DFT results

orthorhombic TiNbCN in Pmm2; GGA-PBEsol; E_f: -0.78 eV/atom
tetragonal yttrium dicarbide in I4/mmm, -2% strain applied along the [001] axis; GGA-PBE; cell volume per atom: 13.8 Å³/atom; vs experimental value: unstrained YC2 (I4/mmm): volume = 13.95 Å³/atom (diffraction)
tetragonal RhPdPt2 in P4/mmm; r²SCAN; magnitude of the spin polarization at the Fermi level: 23 %; magnetic energy difference ΔE = E_other − EFM (lowest-energy other order): 9 meV per magnetic atom
hexagonal ThPtAu in P-6m2; GGA-PBE; cell volume per atom: 22.5 Å³/atom
orthorhombic ScSeI in Pmmn; r2SCAN+D4; total (electronic + ionic) dielectric constant: 12.5
trigonal TiTaC in P3m1; GGA-PBEsol; lowest zone-center optical phonon frequency (negative if imaginary): 169.4 cm^-1
ε-zirconium dihydride; PET-OMAD-S (machine-learned potential); elastic stiffness c44: 22.99 GPa; Hill-averaged Poisson ratio: 0.416; longitudinal acoustic velocity (polycrystalline average): 5.230 km/s; polycrystalline transverse sound velocity: 1.982 km/s; θD^el: 322.6 K
monoclinic SiHI in P21/m; r2SCAN+D4; ρ: 3.16 g/cm³; E_compound − E_competing phases: 61 meV per atom
tetragonal ordered TlI1.5Br0.5 in P4/nmm; r2SCAN+rVV10; ρ: 5.99 g/cm³; E_compound − E_competing phases: 27 meV per atom; cohesive energy (E_coh): 2.30 eV/atom
trigonal Al3PAs2 in P3m1, under biaxial strain of +1% in the (10-10) plane; GFN1-xTB (tight binding); cell volume per atom: 21.8 Å³/atom
CaAcV2O6 in Imm2, double counting: following, kelvin: 600; PBEsol+DMFT at 600 K; percentage of magnetic-ion-derived states at the poorer edge of the DMFT gap Eg, reported as 0 if Eg is zero or set by a wide band: 0.0 %
cubic Co3Al in Pm-3m; r²SCAN; E_f: -0.16 eV/atom
TiNb4GaSn2 in I4/mcm; r²SCAN; total magnetic moment per atom: 0.00 μB per atom
Lu2CdZn in Fm-3m; r²SCAN; ρ: 9.72 g/cm³; E_compound − E_competing phases: 24 meV per atom; cohesive energy (E_coh): 3.13 eV/atom; N(EF): 0.61 per eV per atom
trigonal Hf2NCl2 in P-3m1; GGA-PBEsol; ρ: 8.19 g/cm³; N(EF): 0.22 per eV per atom
cubic CaHF (calcium hydride fluoride) in F-43m; r2SCAN, quasi-harmonic to first order; αV/3 at room temperature (r2SCAN): 18.8 ppm/K; average Grüneisen parameter at room temperature (r2SCAN): 1.65
trigonal CuTe2 (copper ditelluride) in P-3m1; r2SCAN+rVV10; E_compound − E_competing phases: 31 meV per atom; N(EF): 0.50 per eV per atom
orthorhombic MnOF in Pnma, ultrathin sheet, 2-layer stack; rev-vdW-DF2; cleavage energy: 0.33 J m⁻²
InSbSi2Te6 in R3; r2SCAN+rVV10; ρ: 5.54 g/cm³; cohesive energy (E_coh): 3.23 eV/atom
orthorhombic NaPbLuO4 in Pmc21; r²SCAN; incompressibility: 108 GPa
Si-face 3C-SiC(111) terminated with 2/3 F and 1/3 Cl under +2.5% strain; VASP (PBE); grafting energy: -0.947 eV per site; E_vac − E_VBM: 7.42 eV
orthorhombic ordered Na0.5Li1.5S in Pmn21; r2SCAN+rVV10; ρ: 1.91 g/cm³; E_compound − E_competing phases: 44 meV per atom; cohesive energy (E_coh): 3.44 eV/atom
LuAlCO in P3m1, element: Al; PBEsol, harmonic; minimum PBEsol ω_opt at Γ (< 0 if imaginary): 189 cm^-1; highest Γ-point phonon frequency without LO-TO splitting (PBEsol): 660 cm^-1; min ωph(q) over cell-doubling q (PBEsol, < 0 if imaginary): 69 cm^-1; largest imaginary phonon frequency from PBEsol (shown as negative, 0 if none): 0 cm^-1; PBEsol highest phonon frequency ω_max: 786 cm^-1; average phonon wavenumber in GGA-PBEsol: 371 cm^-1
cubic Au2ZrAl in Fm-3m; r2SCAN+rVV10; ρ: 11.90 g/cm³; E_compound − E_competing phases: 41 meV per atom; cohesive energy (E_coh): 4.91 eV/atom; N(EF): 0.29 per eV per atom